First-principles data

- chalcopyrite AgGaTe2: r2SCAN meta-GGA cell volume per atom 30.7 Å³ per atom [observed: volume 29.51 Å³/atom (diffraction)]
- NaAuPo (Pnma): r²SCAN+rVV10 cell volume per atom 29.6 Å³ per atom
- SbPSe4 (#2): HSE06+D3 cell volume per atom 29.2 Å³ per atom
- Nb2MoO8 (#1), (001) plane strained biaxially by +1.6%: DFT-LDA cell volume per atom 13.9 Å³ per atom
- ordered Ta0.5Nb0.5Pd2 (#65), (001) plane strained biaxially by +1%: HSEsol cell volume per atom 15.6 Å³ per atom
- Sn2Si3Ge5 (R3m): DFT-LDA cell volume per atom 23.1 Å³ per atom
- PbLaO2(NO3) (Cm): r²SCAN+rVV10 cell volume per atom 14.9 Å³ per atom
- ordered In0.6Ga0.4P (#123): DFT (PBEsol) cell volume per atom 20.3 Å³ per atom
- IrIn6O12 (#148), uniaxial strain ∥ [0001]: -0.5%: MACE-MPA-0+D3(BJ) (machine-learned potential) cell volume per atom 12.5 Å³ per atom
- W4Al17 (C2/c): r2SCAN meta-GGA cell volume per atom 15.2 Å³ per atom
- ordered Ba2MgSb1.5As0.5 (#8): PET-MAD-S 1.6 (machine-learned potential) cell volume per atom 37.1 Å³ per atom
- K2Ga3 (#139): r2SCAN meta-GGA cell volume per atom 27.3 Å³ per atom
- Ag2Cr3NbS8 (#17): r2SCAN meta-GGA cell volume per atom 19.3 Å³ per atom
- Ba3Ti2O7 (I4/mmm): r2SCAN meta-GGA cell volume per atom 14.3 Å³ per atom
- HfTi3Zn4 (I4/mmm): MACE-MPA-0 (machine-learned potential) cell volume per atom 16.2 Å³ per atom
- AlB2N3 (#12), at p = 0.5 GPa: vdW-DF cell volume per atom 10.8 Å³ per atom
- Sr2NdPaS6 (#14): r²SCAN+rVV10 cell volume per atom 26.7 Å³ per atom
- fcc YH2: DFT-LDA cell volume per atom 11.1 Å³ per atom [observed: volume 11.71 Å³/atom (diffraction)]
- PbZrO4 (#13): r²SCANh cell volume per atom 13.0 Å³ per atom
- Sr3LaAl3TaO12 (#38): r2SCAN meta-GGA cell volume per atom 11.5 Å³ per atom
- Hf3CuAl3Ge2 (#189): r2SCAN meta-GGA cell volume per atom 16.6 Å³ per atom
- TlPb2O2I (P21/m): r²SCAN+rVV10 cell volume per atom 25.8 Å³ per atom
- CrP2O8 (#15): r2SCAN meta-GGA cell volume per atom 12.8 Å³ per atom
- Ba2MgGa4Ge3 (#115): r2SCAN meta-GGA cell volume per atom 23.5 Å³ per atom